First-principles data

Within HSE06 with r2SCAN's spin-orbit shift, the 2D heterostructure phosphorene/HfS3 is found to have a calculated lower sheet's gap of 1.937 eV and a calculated upper sheet's gap of 1.554 eV.

Ca2Pt2Ga (Immm) (same cell size and shape as Ca2Pt2Sn) was studied in DFT (PBEsol), where its lowest optical phonon at the zone centre (negative if imaginary) equals 68.52 cm⁻¹, its electron-phonon coupling constant λ equals 0.330 and its electrons' mean free path at 300 K equals 9.052 nm.

Ir3Ge2P2 (P2_1/c) was studied in r2SCAN meta-GGA, where its states at the Fermi level equals 0.35 per eV per atom.

Rb2KAlAs2 (Ibam) was studied in r2SCAN+rVV10 shifted to the HSE06 gap, where its refractive index at 589 nm (along a) equals 2.98, its refractive index at 589 nm (along b) equals 2.94 and its refractive index at 589 nm (along c) equals 2.89.

Within r2SCAN meta-GGA, ScPd9Al2 (P4/mmm) is found to have a plasma frequency of 4.18 eV, a rms Fermi velocity of 3.90 ×10⁵ m/s, a resistivity times mean free path of 12.9 ×10⁻¹⁶ Ω m², a lowest plasma frequency of 3.36 eV, a highest plasma frequency of 4.54 eV and a resistivity times mean free path along best axis of 11.5 ×10⁻¹⁶ Ω m².

Within r2SCAN meta-GGA, Sr2MgSn6 (P-3m1) is found to have an interband ε2 (0.5 eV) of 68, an interband ε2 (0.75 eV) of 48, an interband ε2 (1 eV) of 30, an interband ε2 (1.25 eV) of 24, an interband ε2 (1.5 eV) of 24 and an interband ε2 (2 eV) of 21.

CuHg2GaTe3S (Cm) was studied in N12, where its lowest optical phonon at the zone centre (negative if imaginary) equals 32.10 cm⁻¹.

Within r2SCAN meta-GGA, ZrPd3In2 (P4/mmm) is found to have a field gradient Vzz (Zr) of 3.07 ×10²¹ V/m², a field gradient's asymmetry (Zr) of 0.00, a quadrupole coupling size (Zr) of 13.1 MHz, a highest NQR line (Zr) of 3.92 MHz, a field gradient Vzz (In) of -9.13 ×10²¹ V/m² and a field gradient's asymmetry (In) of 0.00.

Holes in ScSnNbO6 (P4_2nm) was studied in HSE06 + spin-orbit coupling, where its highest power factor over relaxation time (300 K) equals 5.5 ×10¹⁰ W/(m K² s), its highest power factor over relaxation time (600 K) equals 14 ×10¹⁰ W/(m K² s) and its highest power factor over relaxation time (900 K) equals 22 ×10¹⁰ W/(m K² s).

Within r2SCAN+rVV10, C4H12N6O3 (P-1) is found to have an electrons per atom (filled shells, C 2p) of 2.5, a band centre from the valence band top (filled shells, C 2p) of -5.43 eV, an electrons per atom (filled shells, H 1s) of 0.6, a band centre from the valence band top (filled shells, H 1s) of -6.17 eV, an electrons per atom (filled shells, O 2p) of 4.5 and a band centre from the valence band top (filled shells, O 2p) of -3.31 eV.

Within r2SCAN+U, CaMg30FeO32 (P4/mmm) is found to have a magnetisation of 0.077 T.

Within r2SCAN meta-GGA, Sc4TaNbCo6 (I4/mmm) is found to have a formation energy of -0.30 eV/atom.

La3Co2ScO9 (P-3m1) was studied in r2SCAN+U, where its electron mass (in the ab plane) equals 1.1 m_e and its electron mass (along c) equals 1.0 m_e.

Mn2InO5 (Pbam) was studied in r2SCAN+U, where its bulk over shear modulus equals 2.58, its longitudinal sound speed equals 6.41 km/s, its transverse sound speed equals 3.24 km/s, its mean sound speed equals 3.63 km/s, its Debye temperature equals 490 K and its minimum lattice thermal conductivity equals 1.5 W/(m K).

O vacancy in MgGe2O5 (P-1) (site 2i at 0.12 0.95 0.25) was studied in r2SCAN with HSE06 band edges (remark: further charges may be stable), where its zero phonon line (hole capture at charge 0) equals 2.86 eV, its relaxation energy (hole capture at charge 0) equals 1.42 eV, its mean phonon energy (hole capture at charge 0) equals 53 meV, its lower bound on the Huang Rhys factor (hole capture at charge 0) equals 27.1, its classical barrier to nonradiative capture (hole capture at charge 0) equals 0.36 eV and its emission peak if radiative (hole capture at charge 0) equals 1.44 eV.

Electrons in BaH2 (Pnma) was studied in HSE06 + spin-orbit coupling, where its Seebeck coefficient at 900 K (doping 1e+18 per cm³) equals -701 μV/K, its Seebeck coefficient at 900 K (doping 1e+19 per cm³) equals -502 μV/K, its Seebeck coefficient at 900 K (doping 1e+20 per cm³) equals -307 μV/K and its Seebeck coefficient at 900 K (doping 1e+21 per cm³) equals -133 μV/K.

Within r2SCAN+U, Ba2Co(OH)6 (P21/c) is found to have a calculated band gap of 3.74 eV.

Within r2SCAN+rVV10, FrSbO3 (R-3) is found to have an electron mass (in the ab plane) of 0.34 m_e and an electron mass (along c) of 0.42 m_e.

Within r2SCAN meta-GGA, MgZr4O9 (C2/m) is found to have a mean phonon frequency (Mg) of 316 cm-1, a mean phonon frequency (Zr) of 228 cm-1 and a mean phonon frequency (O) of 453 cm-1.

the GdAlO3 perovskite(001) surface (outermost layer 2 O, subsurface O) was studied in r2SCAN meta-GGA, where its moment within spheres of topmost atoms (Gd) equals 6.83 μB.

Within r2SCAN+rVV10, K8PaO6 (R-3) is found to have a states at Fermi level with spin-orbit coupling of 0.11 per eV per atom.

Within r2SCAN meta-GGA, the Sr2HgGe(110) surface (Fm-3m) is found to have a surface energy of 0.64 J/m2.

Within r2SCAN meta-GGA, NaNdTiO4 (P4/nmm) (remark: 4f levels left out) is found to have an energy above hull of 0.0 meV/atom and a density of 5.14 g/cm³.

Within r2SCAN+rVV10, non-crystalline Ba0.45Te0.55O1.55 (remark: a learned potential made the glass) is found to have a Cahill-Pohl minimum thermal conductivity at 300 K of 0.44 W/(m K), a Cahill-Pohl minimum thermal conductivity at high temperature of 0.45 W/(m K), a longitudinal speed of sound of 2.89 km/s and a transverse speed of sound of 1.51 km/s.

Within r2SCAN meta-GGA, Ca5Zn3 (P4/mmm) is found to have an interband ε2 (3 eV) of 4.3 and an interband ε2 (5 eV) of 3.5.

Within r2SCAN meta-GGA, CdAt2 (I-42d) is found to have a formation energy of -0.84 eV/atom.

RbZnAuSe2 (Cmme) was studied in HSE06 hybrid DFT, where its calculated band gap equals 2.43 eV.

Within r2SCAN meta-GGA, CaV2O6 (C2/m) ((001)-plane biaxial strain: -3%) is found to have a lowest optical phonon at the zone centre (negative if imaginary) of 106.3 cm⁻¹, a mean electronic relative permittivity of 3.842 and a long-wavelength refractive index (mean over directions) of 1.960.

In the lab, InSe (P63/mmc) shows a band gap of 1.34 eV (as the energy of the lowest free exciton, at 17 K, by optical absorption, on a single crystal). Within evGW@r2SCAN, β-InSe (+1% [0001] uniaxial strain) is found to have a calculated smallest direct gap of 1.629 eV.

Ir2PdZn8 (Immm) was studied in r2SCAN meta-GGA, where its states at Fermi level with spin-orbit coupling equals 0.30 per eV per atom.

AgCrZrS4 (P2) was studied in r2SCAN meta-GGA, where its calculated band gap equals 1.12 eV.

Ca2CdBi2 (Pnma) was studied in HSE06 hybrid DFT, where its calculated least direct gap equals 0.55 eV.